Task: estimate the r²SCAN+U result for lithium nickel technetium oxide (Li2NiTcO4) in #13.
Answer: atomic volume 9.2 Å3/atom

Q: What does r2SCAN give for tantalum nickel silicide (TaNiSi) in #189?
A: The atomic volume is 13.3 Å3/atom.

Q: What does r2SCAN give for Sr2ScO3F in I4mm?
A: The atomic volume is 14.9 Å3/atom.

When K2SiF6 (Fm-3m) at ambient pressure is measured, the volume is 14.99 Å³/atom (diffraction).
Q: What does LDA give for cubic K2SiF6 in Fm-3m (at 12 GPa)?
A: The atomic volume is 10.5 Å3/atom.

Task: estimate the r²SCAN+rVV10 result for lithium carbide (LiC8) in #164.
Answer: atomic volume 8.0 Å3/atom

In experiments on ZnV2O6 (C2), the volume is 11.07 Å³/atom (diffraction).
Q: What does r²SCAN+U give for zinc vanadium oxide (ZnV2O6) in #20?
A: The atomic volume is 24.1 Å3/atom.

Task: estimate the r²SCANh result for calcium yttrium hydride (Ca2YH7) in #44.
Answer: atomic volume 11.1 Å3/atom

Task: estimate the r2SCAN result for strontium actinium scandium oxide (SrAc2Sc2O7) in #107.
Answer: atomic volume 14.6 Å3/atom

Experimentally, CdS (F-43m) has a volume of 24.81 Å³/atom (diffraction).
Task: estimate the PBEsol result for zinc-blende CdS in F-43m.
Answer: atomic volume 24.8 Å3/atom

In experiments on MoSi2 (I4/mmm), the volume is 13.42 Å³/atom (diffraction).
Q: What does PET-MAD-S 1.6 (machine-learned potential) give for C40 MoSi2?
A: The atomic volume is 13.2 Å3/atom.

As measured, ZnSe (F-43m) has a volume of 22.55 Å³/atom (diffraction).
Task: estimate the optB88-vdW result for NaCl-type ZnSe.
Answer: atomic volume 19.9 Å3/atom

In experiments on GaN (P63mc), the volume is 11.52 Å³/atom (diffraction).
Q: What does PBEsol give for beta-GaN?
A: The atomic volume is 11.4 Å3/atom.

Task: estimate the r2SCAN result for CsCdSbS3 in Ama2.
Answer: atomic volume 30.7 Å3/atom

Q: What does PET-MAD-S 1.6 (machine-learned potential) give for intermetallic MoRu5 in #187?
A: The atomic volume is 13.9 Å3/atom.

Task: estimate the r2SCAN result for aluminum molybdenum sulfide (Al17Mo4S32) in #160.
Answer: atomic volume 18.2 Å3/atom

Q: What does r2SCAN give for lead rhenium oxide (PbReO3) in #167?
A: The atomic volume is 12.7 Å3/atom.